Calculated properties

Compound & Symmetry & System & Method & Remark & Largest spin moment on one atom [μB] & experiment \\
\hline
orthorhombic Na$_{2}$YV$_{5}$O$_{15}$ & Cmmm, no. 65 & - & r²SCAN & - & 0.000 & - \\
orthorhombic LaFe$_{2}$BSi & Cmcm, no. 63 & - & PBE & - & 1.260 & - \\
monoclinic VHfS$_{4}$ & P2/m, no. 10 & two-dimensional crystal, 1 layer & HSE06 & - & 1.001 & - \\
NiBr$_{2}$ & - & two-dimensional crystal, two layers, turned 180°, Br over a deeper Br & HSE06 & - & 1.536 & - \\
calcite-type FeBO3 & R-3c & - & PBEsol & - & 3.676 & ordered moment 4.7 μB (for Fe, 77 K) \\
hexagonal Sr$_{3}$VCr$_{2}$O$_{9}$ & P6$_{3}$/mmc, no. 194 & - & r²SCAN & - & 2.290 & - \\
tetragonal La$_{4}$Fe$_{3}$O$_{10}$ & I4/mmm, no. 139 & - & r²SCAN & - & 3.970 & - \\
NaLiTiCoO4 & Cm & +4.5% shear strain between [001] and [010] & PW91 & - & 2.515 & - \\
hexagonal Ti$_{2}$Mg & P6$_{3}$/mmc, no. 194 & on the lattice of Ti2Ga & LDA & doubtful & 0.000 & - \\
monoclinic MnZn$_{3}$P$_{2}$O$_{9}$ & C2/m, no. 12 & - & PBE+U & - & 4.660 & - \\
6H-Ba$_{3}$CoSb$_{2}$O$_{9}$ & - & - & PBE+U & - & 2.740 & ordered moment 1.35 μB (6-layer polytype, for Co, 2.3 K, powder neutron diffraction) \\
α-MnSO$_{4}$ & - & - & LDA+U & - & 4.651 & ordered moment 4.8 μB (for Mn, 4.2 K, neutron powder diffraction) \\
hexagonal LaCeCl$_{6}$ & P-6, no. 174 & - & rSCAN & - & 0.980 & - \\
orthorhombic LiFeNO$_{4}$ & Pnma, no. 62 & - & HSE06 & not the ground state & 3.670 & - \\
hexagonal Co$_{2}$InFeO$_{5}$ & P6$_{3}$/mmc, no. 194 & - & PBE+U & - & 4.300 & - \\
paraelectric hexagonal YMnO$_{3}$ & P6$_{3}$/mmc, no. 194 & - & LDA & - & 3.417 & YMnO3 (hexagonal, P63cm): ordered moment 2.9 μB (for Mn, 30 K, neutron powder diffraction) \\
orthorhombic VAl$_{2}$F$_{9}$ & Cmcm, no. 63 & - & PBE+U & - & 1.880 & - \\
KNaCoO2 & Cccm & - & r²SCAN & - & 2.490 & - \\
orthorhombic ZrNiC$_{2}$ & Pnma, no. 62 & - & PBE & - & 0.000 & - \\
rhombohedral HfVN$_{2}$ & R3m, no. 160 & - & r²SCAN & doubtful: differences from other cells or methods may come from unequal k-meshes, smearings or other settings & 1.158 & - \\
Ba2FeTaO6 & P4/mmm & - & HSE06 & not the ground state & 4.236 & - \\
tetragonal NaLuCo$_{2}$F$_{8}$ & I422, no. 97 & - & PBE+U & - & 2.800 & - \\
monoclinic ZnMnS$_{2}$ & Cm, no. 8 & - & AM05 & - & 4.089 & - \\
cubic TiNiGe & F-43m, no. 216 & on the lattice of TiPtGe & r2SCAN+rVV10 & - & 0.000 & - \\